* EuRu4B4 in I4_1/acd: r2SCAN Eu atomic magnetic moment μ(Eu) 6.47 μB, Ru atomic magnetic moment μ(Ru) -0.19 μB
* Tl2Rh2USe6 in C2/m: r²SCAN+rVV10 theoretical bandgap energy 0.00 eV
* La2Y3LuO9 in P3m1: PBEsol effective mass of electrons 1.01 mₑ
* Cs2BiCu3F12 in R-3m: r²SCAN+U Bi quadrupolar coupling magnitude 88.2 MHz, highest zero-field quadrupole resonance frequency of the Bi nuclei 14.7 MHz, principal EFG component V_zz at the Cu site -22.4 ×10²¹ V/m², asymmetry parameter of the electric field gradient at Cu 0.06, Cu quadrupolar coupling magnitude 119 MHz, highest zero-field quadrupole resonance frequency of the Cu nuclei 59.7 MHz
* Y4Ni3Al in Pmm2: r2SCAN absorption cross section per unit volume of a small sphere in water from 400 to 700 nm 21 μm²/μm³, absorption cross section per unit volume of a small sphere in water from 700 to 1350 nm 5.3 μm²/μm³
* Cs2NaLiSe2 in P-4m2: PBEsol static dielectric constant κ 10.6
* Ba2MgSi2O7 in P-421m: HSE06 ion-clamped dielectric constant 2.73, refractive index 1.65, double refraction 0.028, sub-bandgap reflectance 0.060, optical polarizability 16.0 Å³ per formula unit
* SnV2O6 in C2/m: r2SCAN (remark: has imaginary modes; without LO-TO splitting) highest Γ-point phonon frequency 744 cm⁻¹
* CuAsSe2 in Cm: r²SCAN+rVV10 As quadrupolar coupling magnitude 125 MHz, highest zero-field quadrupole resonance frequency of the As nuclei 62.7 MHz
* PdPt2Ag in R-3m: r2SCAN magnetic ordering (Curie) temperature 241 K, mean-field critical temperature 356 K, Weiss constant θ 356 K, width of the magnon spectrum 444 meV
* HgBrCl in P2_1/m: r²SCAN+rVV10 effective mass of electrons 0.40 mₑ
* Rb2SiH6 in Fm-3m, (111) biaxial strain, ε = -1%: r2SCAN cell volume per atom 14.6 A^3/atom
* SnVO4 in I4_1md: r²SCAN+U and HSE06 ion-clamped dielectric constant 5.41, ionic dielectric constant 138, refractive index 2.33, double refraction 0.051, sub-bandgap reflectance 0.159, optical polarizability 9.35 Å³ per formula unit
* Ca5Ga2Sb6 in Pbam, Se on Sb's site, site 4h at 0.16 0.09 0.5, in the growth that favours it most: r²SCAN+rVV10 with HSE06 band edges (remark: further charges may be stable) formation energy at the VBM for charge state +1 0.94 eV, formation energy at the VBM for charge state -1 1.64 eV
* MgIrAgZn in F-43m: r2SCAN n(Ir 5d) per atom summed over filled states 8.7, iridium 5d band centre (filled states only, Fermi level at zero) -2.16 eV, n(Ag 4d) per atom summed over filled states 9.9, silver 4d band centre (filled states only, Fermi level at zero) -5.47 eV, n(Zn 3d) per atom summed over filled states 10, zinc 3d band centre (filled states only, Fermi level at zero) -7.33 eV
* CaNi2Fe(PO4)3 in Imma: r²SCAN+U net spin moment 0.00 μB/atom
* barium metaniobate in P-31m: r2SCAN E_g (r2SCAN, no SOC) 3.86 eV [measured: BaNb2O6 (C2221): band gap 3.77 eV (powder, diffuse reflectance)]
* Mg3MnH7 in P6_3/mmc: HSE06 theoretical E_g^dir 3.49 eV, theoretical E_g (with SOC) 3.46 eV
* IrPdGeSi in Pmn2_1: r2SCAN E_form -0.54 eV atom⁻¹
* GaB2NAs2 in P3m1, under 1.5 GPa pressure: r2SCAN lowest ω_opt(Γ) (< 0 if imaginary) 107.9 cm⁻¹
* barium magnesium tetrafluoride in Cmcm, p-type transport: HSE06 + spin-orbit coupling (remark: The holes are so heavy that they may hop rather than move in bands, which the calculation assumes) Seebeck coefficient at 900 K and a carrier concentration of 1e+18 cm⁻³ 930 μV K⁻¹, Seebeck coefficient at 900 K and a carrier concentration of 1e+19 cm⁻³ 732 μV K⁻¹, Seebeck coefficient at 900 K and a carrier concentration of 1e+20 cm⁻³ 534 μV K⁻¹, Seebeck coefficient at 900 K and a carrier concentration of 1e+21 cm⁻³ 337 μV K⁻¹
* NbMo5 in Cmmm: r2SCAN electronic density of states at the Fermi level N(E_F) 0.49 per eV per atom
* FeIr2 in P-3m1: r2SCAN (remark: metallic, and in good metals electrons carry most of the heat) ratio of bulk modulus to shear modulus 2.03, longitudinal wave velocity 5.14 km/s, transverse acoustic velocity 2.80 km/s, mean sound velocity v_m 3.12 km/s, Debye temperature (Θ_D) 389 K, minimum lattice thermal conductivity κ_min 1.0 W m-1 K-1
* Y4GaSbS9 in Aea2: r2SCAN valence-band separation E_v1 − E_v2 0.00 eV
* NbSeI in R3m: r²SCAN+rVV10 and HSE06 (remark: signs depend on the cell's orientation) e15 component of the piezoelectric stress tensor -0.05 C m⁻², e22 component of the piezoelectric stress tensor 0.00 C m⁻², e31 component of the piezoelectric stress tensor 0.00 C m⁻², e33 component of the piezoelectric stress tensor -0.09 C m⁻²
* LaYPtCu in Amm2: r2SCAN Fermi-level density of states g(E_F) in the presence of SOC 0.74 per eV per atom, SOC-corrected cohesive energy 4.98 eV atom⁻¹
* Ti4RuRh3 in P4/mmm: r2SCAN unscreened free-carrier plasma energy ħω_p 5.07 eV, lowest bare plasma energy over all polarisations 4.04 eV, lowest plasmon energy 10.85 eV, absorptance averaged over the solar spectrum in the opaque limit 44 %, visible transmittance T_vis at a film thickness of 10 nm 24 %, bandwidth of hyperbolic dispersion 0.00 eV
* Fd-3m Bi2Ir2O7(111) on P63/m Si3N4(0001): r²SCAN+rVV10 (remark: this method failed a lab check: work of separation) work per unit area to separate the interface into two free surfaces 3.33 J m⁻²
* Ni(111)/scheelite-type SrMoO4(001) interface: r²SCAN+rVV10 metal–substrate distance 1.66 Å
* OsPt2 in Immm: r2SCAN D_calc 21.73 g/cm³, energy relative to competing phases 159 meV per atom, E_coh per atom 6.33 eV atom⁻¹, Fermi-level density of states 1.26 per eV per atom
* Ti3CuAl2C in Fd-3m: r2SCAN n(C 2p) per atom summed over filled states 3.4, carbon 2p band centre (filled states only, Fermi level at zero) -3.40 eV
* ThRuSi3 in I4mm: r2SCAN single-crystal elastic constant C11 241 GPa, single-crystal elastic constant C12 74.9 GPa, single-crystal elastic constant C13 92.4 GPa, single-crystal elastic constant C33 229 GPa, single-crystal elastic constant C44 65.6 GPa, single-crystal elastic constant C66 73.9 GPa